Compound, Space group, Case, experimental value, Method, Remark, Result
Al₃RuLa₃Si₂, P6̄2m, -, -, r2SCAN, -, lanthanum 5d occupation number per atom 2.3; occupied La 5d band centre relative to E_F -2.41 eV; lanthanum 4f occupation number per atom 0.2; occupied La 4f band centre relative to E_F -1.68 eV; ruthenium 4d occupation number per atom 7.4; occupied Ru 4d band centre relative to E_F -1.97 eV
UIr, P21/c, +1.5% uniaxial strain along [010], "unstrained UIr (P21/c): band gap 0 eV (a metal, no gap)", HSE06, -, calculated band-gap energy 0.00 eV
In₂Sr₅, Ibam, -, -, r2SCAN, -, absorption cross section per unit volume of a small sphere in water from 400 to 700 nm 29 μm²/μm³; absorption cross section per unit volume of a small sphere in water from 700 to 1350 nm 5.4 μm²/μm³
W₂V₃Ti₂, R3̄m, -, -, r2SCAN, -, heat of formation -0.02 eV/atom
Sn₂Cu₄Sr, I4/mcm, -, -, PBEsol, -, K_0 88 GPa
β-diniobium carbide (101̄0) surface, P3̄1m, 20.2-Å-thick slab, -, HSE06, doubtful: it includes the strain energy of another functional's geometry, E_surf 3.19 J m-2
In₂CO, I4̄2d, -, -, SOGGA, -, heat of formation -0.14 eV/atom
BeCd₃Te₄, P4̄3m, -, -, r2SCAN+rVV10, -, shear modulus 18 GPa; Young's modulus 47 GPa
ZnAgSc₂, Pmma, (001) in-plane biaxial strain of +1.5%, -, MACE-MPA-0 (machine-learned potential), -, energy relative to the unstrained structure 3.733 meV per atom; mean in-plane stress σ_∥ (positive = tensile) 1.976 GPa
Nb3Co2Mg3, P-62m, -, -, r2SCAN, -, heat of formation 0.14 eV/atom
PdGeSeS₂, C2/m, "nitrogen-on-sulfur substitution, Wyckoff position 4i (0.13, 0, 0.96)", -, r2SCAN+rVV10 with HSE06 band edges, -, "0–0 transition energy for electron capture starting from charge state 0 1.25 eV; structural relaxation energy after a defect of charge 0 captures an electron 0.18 eV; mean phonon energy of the q → q − 1 electron-capture transition with q = 0 34 meV; lower bound on the Huang–Rhys factor S for electron capture in charge state 0 5.3; classical electron capture barrier ΔE_b (initial charge 0) 1.61 eV; E_em (radiative e⁻ capture, initial charge 0) 1.07 eV"
Bi₂SrB₄O₁₀ (001) surface, P1̄, "top layer O, then O and BiO, from the bulk band edges", -, HSE06, -, surface ionization energy 6.54 eV
Al2Si2O7, C2/m, (110) surface, -, r2SCAN, -, E_surf 0.75 J m-2
GaCdON, Pca2₁, -, -, r2SCAN, -, Frohlich parameter (hole) 1.5; electron polaron coupling constant α 0.50
ZnSiTeO6, P-31c, at 600 K, -, r2SCAN, -, median mean free path of heat carriers 12 nm; median phonon group velocity (heat-carrying modes) 3.6 km s⁻¹; median lifetime of heat-carrying phonons 3.1 ps
FeGeMoO6, P42nm, -, -, HSE06, -, calculated band-gap energy 2.22 eV
LiZn2InTe4, I-42m, -, -, r2SCAN+rVV10 shifted to the HSE06 gap, -, calculated excess of the optical onset over the energy gap 0.03 eV; optical absorption edge at 10 μm⁻¹ (direct transitions only) 2.88 eV; α at 589 nm (direct transitions only) 0.00 per μm; theoretical maximum power conversion efficiency of a 0.5 μm thick solar cell from direct absorption 16.2 %
Na3MgIn3Cl8, R-3m, -, -, r2SCAN+rVV10 shifted to the HSE06 gap, -, ordinary refractive index at 589 nm 1.97; refractive index at 589 nm for light polarized along c 1.98
NbTeS, P2/m, -, -, LDA, doubtful: it includes the strain energy of another functional's geometry, energy relative to the composition-weighted average of NbTe₂ and NbS₂ in their P3̄m1 forms -10.90 meV per atom
AuPt₂Y₃, P4/mmm, -, -, r2SCAN, -, ρλ figure of merit along the worst transport axis 14.1 ×10⁻¹⁶ Ω m²
Cu₆Pt₃Pd, P2₁/m, -, -, r2SCAN, -, 4d-projected local density of states at the Fermi level per eV per palladium atom 0.26; 5d-projected local density of states at the Fermi level per eV per platinum atom 0.48; 3d-projected local density of states at the Fermi level per eV per copper atom 0.21
rhombohedral perovskite lanthanum gallate, -, -, -, MACE-MPA-0 (machine-learned potential), -, heat of formation -2.84 eV/atom
C₇H₇ClCuNO₂, P2₁/c, -, -, r2SCAN+rVV10, -, nitrogen 2p occupation number per atom 3.3; occupied N 2p band center relative to the valence band maximum -5.91 eV; hydrogen 1s occupation number per atom 0.6; occupied H 1s band center relative to the valence band maximum -6.84 eV; copper 3d occupation number per atom 9.8; occupied Cu 3d band center relative to the valence band maximum -0.90 eV
NpNiLiS₃, P2₁/m, -, -, r2SCAN, -, electronic DOS at the Fermi energy 0.37 per eV per atom